Simulation summary

Task: estimate the PBEsol result for ZnN6 [C2].
Answer: volume per atom 14.1 A^3/atom

Task: estimate the HSE06 result for AlB₄P₃As₂ [R3m, rhombohedral] (at 3 GPa).
Answer: theoretical smallest direct gap 2.428 eV

Task: estimate the r2SCAN+SOC result for RuAl₂ [I4/mmm, tetragonal] (remark: The undoped crystal's own electrons and holes change the coefficient by 10 μV/K or more up to 10¹⁹ per cm³ at 300 K, up to 10²⁰ at 600 K and up to 10²⁰ at 900 K, and the second set's often at heavier doping and lower temperature too. Those values hang on the overlap, and on giving electrons and holes the same relaxation time. HSE06 gives these bands a gap of 0.45 eV).
Answer: σaa/τ at zero doping and T = 300 K 5.5 ×10¹⁸ per Ω m s, σaa/τ at zero doping and T = 600 K 12 ×10¹⁸ per Ω m s, σaa/τ at zero doping and T = 900 K 21 ×10¹⁸ per Ω m s, undoped conductivity σ along lattice vector c divided by scattering time τ at 300 K 9.5 ×10¹⁸ per Ω m s, undoped conductivity σ along lattice vector c divided by scattering time τ at 600 K 21 ×10¹⁸ per Ω m s and undoped conductivity σ along lattice vector c divided by scattering time τ at 900 K 37 ×10¹⁸ per Ω m s

Task: estimate the r²SCAN result for Zn₅Ge [Cmmm, orthorhombic].
Answer: ε″ (interband, 0.5 eV) 131, ε″ (interband, 0.75 eV) 74, ε″ (interband, 1 eV) 56, ε″ (interband, 1.25 eV) 45, ε″ (interband, 1.5 eV) 34 and ε″ (interband, 2 eV) 25

Task: estimate the r2SCAN+rVV10 result for a Cu₂ZnGeS₄(110)/Sc₂S₃(001) junction.
Answer: work of separation 0.83 J/m^2, shortest interatomic distance across the interface 2.19 Å and interface dipole barrier 0.21 eV

Task: estimate the r²SCAN result for the Ga₃SiCN₃ (010) surface [Pm, monoclinic].
Answer: surface ionization potential (IP) 4.82 eV

Task: estimate the r²SCAN result for Sr₂RhAl₃ [P6₃/mmc, hexagonal].
Answer: average interband ε₂ between 800 and 2500 nm 25

Task: estimate the PBEsol result for Ba2AgO2F [R-3m].
Answer: lowest optical phonon frequency at Γ (imaginary shown as negative) 43.29 1/cm, mean clamped-ion dielectric constant 3.753, isotropic average of the lattice thermal conductivity tensor at 300 K 1.087 W m-1 K-1, κ_lat ⊥ c at 300 K 0.980 W m-1 K-1, κL,c(300 K) 1.300 W m-1 K-1 and Tr(κL)/3 at 300 K with zero isotopic mass variance 1.088 W m-1 K-1

Task: estimate the HSE03 result for the (100) surface of Zr3FeCu [C2/m] (15.7 Å film).
Answer: work function φ 2.82 eV

Task: estimate the the RPA on formation and cohesion (on r2SCAN's orbitals) result for antifluorite Li2S [Fm-3m].
Answer: cohesive energy in the random-phase approximation 3.41 eV/atom and RPA-calculated E_form -1.55 eV/atom
Experiment gives Li2S (Fm-3m) a cohesive energy of 250.8 kcal/mol, or 3.625 eV per atom (antifluorite) and a formation enthalpy of -440 kJ/mol (298 K, thermochemical tables).

Q: What does r2SCAN+rVV10 give for La₄SbP₂O [Cmcm, orthorhombic]?
A: The per-atom electron population of the occupied La(5d) states is 1.8, the occupied La 5d band center relative to the Fermi level is -3.01 eV, the per-atom electron population of the occupied La(4f) states is 0.2, the occupied La 4f band center relative to the Fermi level is -2.53 eV, the per-atom electron population of the occupied Sb(5s) states is 1.5 and the occupied Sb 5s band center relative to the Fermi level is -8.96 eV.

Q: What does PBEsol give for the (131) surface of La2Fe3CoGe4 [C222] (no spin)?
A: The surface energy σ is 1.52 J/m^2.

Q: What does PBEsol give for NbMnRuGa [F4̄3m, cubic]?
A: The a-axis lattice constant is 6.035 Å, the ρ is 9.627 g/cm3, the mean nearest-neighbour (NN) spacing is 2.613 Å and the mean interatomic distance between gallium and its 8 nearest neighbouring atoms is 2.613 Å.

Task: estimate the HSE06+D3(BJ) result for C₁₀H₆B₂F₄N₄ [C2/m, monoclinic] (at 6 GPa).
Answer: volume per atom 8.5 A^3/atom
In the lab, C10H6B2F4N4 (C2/m) at ambient pressure shows a volume of 11.02 Å³/atom (295 K, diffraction).

Task: estimate the r2SCAN with HSE06 band edges result for the point defect Li_Sr in tetragonal perovskite SrHfO₃ (remark: The perfect crystal gains by a distortion that a defect or a carrier set off in another calculation, so it is probably unstable at 0 K, and these numbers are for the undistorted form).
Answer: spectral width of the emission at T = 300 K (e⁻ capture, initial q = 0) 0.65 eV

Q: What does r²SCAN give for Au₂In₂Ga [P2₁/m, monoclinic]?
A: The ε″ (interband, 3 eV) is 7.1 and the ε″ (interband, 5 eV) is 3.7.